DFT results

Calculations on Y2IrSi3 [P63/mmc] with r2SCAN yield an energy above hull (E_hull) of 0.0 meV atom⁻¹, a cohesive energy (E_coh) of 5.90 eV per atom, a density of states at the Fermi level of 0.24 per eV per atom, a Sommerfeld constant without mass enhancement of 3.48 mJ/(mol K²), a mass density of 6.58 g cm⁻³ and an E_form (SOC) of -1.000 eV per atom.

Calculations on FeNi5Pt6 [Immm] with r2SCAN yield an energy above hull (E_hull) of 3 meV atom⁻¹, a cohesive energy (E_coh) of 5.36 eV per atom, a density of states at the Fermi level of 0.89 per eV per atom, a Sommerfeld constant without mass enhancement of 25.1 mJ/(mol K²), a mass density of 15.87 g cm⁻³ and an E_form (SOC) of -0.177 eV per atom.

Calculations on Ni5Ir2GaSi2 [P4/mbm] with r2SCAN yield an energy above hull (E_hull) of 81 meV atom⁻¹, a cohesive energy (E_coh) of 5.35 eV per atom, a density of states at the Fermi level of 0.70 per eV per atom, a Sommerfeld constant without mass enhancement of 16.6 mJ/(mol K²), a mass density of 11.24 g cm⁻³ and an E_form (SOC) of -0.374 eV per atom.

With PBEsol+DMFT, we obtain for Ni3AgN [Pm-3m] ((001) biaxial strain, ε = -1.5%) a Sommerfeld constant of 24.985 mJ/(mol K²).

Calculations on ScCo2Hf [Fm-3m] with PBEsol+DMFT yield a Sommerfeld constant of 14.408 mJ/(mol K²).

Calculations on Ni3Pt12Cu [P4/mmm] with r2SCAN yield an energy above hull (E_hull) of 12 meV atom⁻¹, a cohesive energy (E_coh) of 5.48 eV per atom, a density of states at the Fermi level of 1.15 per eV per atom, a Sommerfeld constant without mass enhancement of 43.4 mJ/(mol K²), a mass density of 18.71 g cm⁻³ and an E_form (SOC) of -0.088 eV per atom.

With PBEsol+DMFT, we obtain for ScZrRhCu [F-43m] a Sommerfeld constant of 6.832 mJ/(mol K²).

Calculations on Co5Ir [P4/mmm] ((001) biaxial strain, ε = -0.5%) with PBEsol+DMFT yield a Sommerfeld constant of 68.22 mJ/(mol K²).

With r2SCAN, we obtain for Ca4NiZn [C2/c] an energy above hull (E_hull) of 67 meV atom⁻¹, a cohesive energy (E_coh) of 2.47 eV per atom, a density of states at the Fermi level of 0.60 per eV per atom, a Sommerfeld constant without mass enhancement of 8.52 mJ/(mol K²) and a mass density of 2.69 g cm⁻³.

Calculations on Ti2NbCo3 [Amm2] (pressure: 10 GPa) with PBEsol+DMFT yield a Sommerfeld constant of 36.960 mJ/(mol K²).

Calculations on Ti5Ta2Nb [Fmm2] with r2SCAN yield an energy above hull (E_hull) of 99 meV atom⁻¹, a cohesive energy (E_coh) of 5.62 eV per atom, a density of states at the Fermi level of 1.20 per eV per atom, a Sommerfeld constant without mass enhancement of 22.56 mJ/(mol K²), a mass density of 8.23 g cm⁻³ and an E_form (SOC) of 0.092 eV per atom.

With PBEsol+DMFT, we obtain for WRu2Pt [Cmcm] a Sommerfeld constant of 4.940 mJ/(mol K²).

With r2SCAN, we obtain for BeGeAs2 [I-42d] a phonon entropy at 50 K of 8.4 J/(mol K), a phonon entropy at 100 K of 30.4 J/(mol K), a phonon entropy at 200 K of 71.6 J/(mol K), a phonon entropy at 298 K of 103.2 J/(mol K), a phonon entropy at 600 K of 166.8 J/(mol K) and a phonon entropy at 1000 K of 216.4 J/(mol K).

With r2SCAN, we obtain for MgPd3O6 [Cmmm] a phonon entropy at 50 K of 7 J/(mol K), a phonon entropy at 100 K of 33 J/(mol K), a phonon entropy at 200 K of 100 J/(mol K), a phonon entropy at 298 K of 163 J/(mol K), a phonon entropy at 600 K of 309 J/(mol K) and a phonon entropy at 1000 K of 429 J/(mol K).

Calculations on BaVO3Cl [Pnma] with r2SCAN yield a constant-volume heat capacity at 50 K of 31.8 J/(mol K), a constant-volume heat capacity at 100 K of 65.4 J/(mol K), a constant-volume heat capacity at 200 K of 100.8 J/(mol K), a constant-volume heat capacity at 298 K of 118.8 J/(mol K), a constant-volume heat capacity at 600 K of 139.2 J/(mol K) and a constant-volume heat capacity at 1000 K of 145.8 J/(mol K).

Calculations on monoclinic NiCo2Se4 with PBEsol+DMFT yield a Sommerfeld constant of 14.609 mJ/(mol K²).

Calculations on U2Co3IrP4 [P-4m2] with r2SCAN yield an energy above hull (E_hull) of 3 meV atom⁻¹, a cohesive energy (E_coh) of 5.48 eV per atom, a density of states at the Fermi level of 0.51 per eV per atom, a Sommerfeld constant without mass enhancement of 11.9 mJ/(mol K²), a mass density of 11.09 g cm⁻³ and an E_form (SOC) of -0.907 eV per atom.

With r2SCAN, we obtain for ordered Ti3Ga0.5Al0.5 [P-6m2] an energy above hull (E_hull) of 0.0 meV atom⁻¹, a cohesive energy (E_coh) of 4.64 eV per atom, a density of states at the Fermi level of 0.38 per eV per atom, a Sommerfeld constant without mass enhancement of 3.60 mJ/(mol K²) and a mass density of 4.86 g cm⁻³.

With PBEsol+DMFT, we obtain for In3TiSn2O6 [C2/m] a Sommerfeld constant of 8.02 mJ/(mol K²).

With r2SCAN, we obtain for Ag4Au4Ga [I4/mmm] an energy above hull (E_hull) of 48 meV atom⁻¹, a cohesive energy (E_coh) of 3.17 eV per atom, a density of states at the Fermi level of 0.25 per eV per atom, a Sommerfeld constant without mass enhancement of 5.31 mJ/(mol K²), a mass density of 13.83 g cm⁻³ and an E_form (SOC) of -0.056 eV per atom.

With r2SCAN, we obtain for ThCr2Si2-type BaRh2As2 [I4/mmm] an equilibrium volume at room temperature of 21.68 Å3/atom, a theoretical density at a temperature of 300 K of 7.55 g cm⁻³, a B_static of 79 GPa, a modulus of hydrostatic compression at a temperature of 0 K of 78 GPa, a modulus of hydrostatic compression at a temperature of 300 K of 74 GPa and a constant-pressure heat capacity at room temperature of 124.0 J/(mol K). In experiments on BaRh2As2 (I4/mmm), the heat capacity is 120 J/(mol K) (tetragonal ThCr2Si2 type, 300 K, heat capacity).

Calculations on Cd7Te6S [R3m] with r²SCAN, harmonic yield a first phonon band gap edge ratio from r2SCAN (upper/lower, 1 when there is no gap) of 1.18, a r2SCAN ZPE of 19.8 meV atom⁻¹ and a DFT (r2SCAN) vibrational entropy at T = 298 K of 655 J/(mol K).

With r²SCAN+rVV10, we obtain for La6NiAs2 [P-62m] an energy above hull (E_hull) of 52 meV atom⁻¹, a cohesive energy (E_coh) of 4.88 eV per atom, a density of states at the Fermi level of 0.95 per eV per atom, a Sommerfeld constant without mass enhancement of 20.16 mJ/(mol K²) and a mass density of 6.99 g cm⁻³.

With r²SCAN+rVV10, we obtain for KBi4S6 [Cmcm] an energy above hull (E_hull) of 49 meV atom⁻¹, a cohesive energy (E_coh) of 3.26 eV per atom, a density of states at the Fermi level of 0.16 per eV per atom, a Sommerfeld constant without mass enhancement of 4.2 mJ/(mol K²), a mass density of 6.12 g cm⁻³ and an E_form (SOC) of -0.493 eV per atom.